Simulation summary

tetragonal Ni1 Rh1 Sb2 Sr1 [P4/nmm]
functional: PBEsol+DMFT
electronic heat capacity coefficient γ: 10.890 mJ/(mol K²)

tetragonal Sr1 Zn4 [I4/mmm]
functional: r2SCAN
energy above hull: 18 meV/atom
cohesive energy: 1.78 eV/atom
states at Fermi level: 0.48 per eV per atom
unenhanced Sommerfeld coefficient: 5.65 mJ/(mol K²)
density: 5.79 g/cm³

hexagonal Np1 P3 Zn3 [P6_3/mmc]
functional: r2SCAN
energy above hull: 0.0 meV/atom
cohesive energy: 3.39 eV/atom
states at Fermi level: 0.07 per eV per atom
unenhanced Sommerfeld coefficient: 1.12 mJ/(mol K²)
density: 6.38 g/cm³
formation energy with spin-orbit coupling: -0.660 eV/atom

orthorhombic lead monosulfide (PbS) [Pnma]
functional: r2SCAN+rVV10
vibrational entropy (50 K): 18.2 J/(mol K)
vibrational entropy (100 K): 39.4 J/(mol K)
vibrational entropy (200 K): 68.4 J/(mol K)
vibrational entropy (298 K): 87.2 J/(mol K)
vibrational entropy (600 K): 121.4 J/(mol K)
vibrational entropy (1000 K): 146.8 J/(mol K)
measured: PbS (Fm-3m): standard entropy 91.2 J/(mol K) (298.15 K, evaluated compilation)